First-principles data

N [C2/c], at 2 GPa | r2SCAN+D3(BJ) | softest optical mode frequency at q = 0 (negative if unstable): 84.29 cm⁻¹
MnCo₃ [No. 221] | r2SCAN + SOC | spin-only saturation magnetization μ₀M_s: 2.23 T; vs experimental value: Co0.75Mn0.25 (alloy, Fm-3m): saturation moment per atom 0.5 μB (magnetisation)
BaIn₃Sn₂ [No. 12] | r²SCAN | mean net atomic charge of Ba from Bader analysis: 1.26 e | mean net atomic charge of In from Bader analysis: -0.01 e | mean net atomic charge of Sn from Bader analysis: -0.62 e
ordered SbTe₀.₅S₂.₅ [No. 63] | r2SCAN+rVV10 | n(Sb 5s) per atom summed over filled states: 1.9 | barycentre of the filled part of the Sb 5s band referenced to the valence band edge E_v: -8.23 eV | n(Sb 5p) per atom summed over filled states: 2.3 | n(Te 5s) per atom summed over filled states: 1.9 | barycentre of the filled part of the Te 5s band referenced to the valence band edge E_v: -11.79 eV | n(Te 5p) per atom summed over filled states: 3.1
In2WO6 [P42/mnm], at 300 K | r²SCAN | lattice component of thermal conductivity (κ_l): 12 W/m·K | k_L (no isotope scattering): 12 W/m·K | polycrystalline lattice thermal conductivity (100 nm grain size): 7.3 W/m·K | lattice thermal diffusivity (D_lat): 4.5 mm²/s | constant-volume volumetric heat capacity ρc_v: 2.59 MJ/(m³ K) | anharmonic phonon linewidth as a percentage of phonon frequency (weighted by heat capacity): 2.3
Mg₂HgS₃ [No. 43] | r²SCAN | density: 4.05 g/cm^3 | decomposition energy ΔE_d (compound minus competing phases): 32 meV atom⁻¹ | cohesive energy per atom: 3.28 eV atom⁻¹
zinc-blende Si₀.₅Ge₀.₅, complex of a carbon-for-silicon substitution and a phosphorus-for-germanium substitution, an ordered alloy | HSE (remark: C_Si–P_Ge(0) can rearrange into a lower defect; C_Si–P_Ge(-1) can rearrange into a lower defect) | (0/-) acceptor level above the valence band: 0.93 eV | (0/-) acceptor level below the conduction band: 0.16 eV
PdPtF₆ [No. 148] | r2SCAN and HSE06 | total (electronic + ionic) dielectric constant: 5
ZrPt₇Ge₂ [No. 139] | r²SCAN | elastic tensor component C11: 300 GPa | elastic tensor component C12: 189 GPa | elastic tensor component C13: 167 GPa | elastic tensor component C33: 271 GPa | elastic tensor component C44: 74.1 GPa | elastic tensor component C66: 115 GPa
BaNiC₂ [No. 38], free holes | r2SCAN + SOC (remark: The undoped crystal's own electrons and holes change the coefficient by 10 μV/K or more up to 10¹⁸ per cm³ at 300 K, up to 10²⁰ at 600 K and up to 10²⁰ at 900 K, and the second set's often at heavier doping and lower temperature too. Those values, of which some even have their sign reversed, hang on the gap, and on giving electrons and holes the same relaxation time. r2SCAN usually makes a gap too narrow. HSE06 gives these bands a gap of 0.77 eV) | Seebeck coefficient at 900 K and a carrier concentration of 1e+18 cm⁻³: -77 μV K⁻¹ | Seebeck coefficient at 900 K and a carrier concentration of 1e+19 cm⁻³: -52 μV K⁻¹ | Seebeck coefficient at 900 K and a carrier concentration of 1e+20 cm⁻³: 148 μV K⁻¹ | Seebeck coefficient at 900 K and a carrier concentration of 1e+21 cm⁻³: 181 μV K⁻¹
Y₄BiS₂ [No. 63] | r2SCAN+rVV10 | ρλ product along the least favorable axis: 59.6 ×10⁻¹⁶ Ω m²
LaTaO₄ [No. 61] | r²SCAN | hole effective mass along the a axis: 1.2 m_e | m_h* along b: 2.1 m_e | hole effective mass along c: 3.3 m_e
BaFeAm₂S₅ [No. 140] | HSE | calculated single-spin-channel band gap: 3.32 eV
Mg₄Pd₃Ga [No. 123] | r²SCAN | mean net atomic charge of Mg from Bader analysis: 1.58 e | mean net atomic charge of Pd from Bader analysis: -1.69 e | mean net atomic charge of Ga from Bader analysis: -1.25 e
FeGeSbO₆ [No. 163] | r2SCAN+U and HSE06 | frequency of the most intense IR-active phonon: 514 cm⁻¹ | integrated IR intensity (strongest peak): 2592 km/mol | total IR intensity: 8305 km/mol | highest polar LO phonon frequency: 744 cm⁻¹
CsKTiS₃ [No. 15] | r2SCAN+rVV10 shifted to the HSE06 gap | calculated absorption onset energy minus bandgap: 0.00 eV | direct absorption onset at α = 10 μm⁻¹: 2.91 eV | α_direct at λ = 589 nm: 0.00 per μm | maximum theoretical PV efficiency for a 0.5-micrometer-thick absorber (direct absorption only): 15.0 %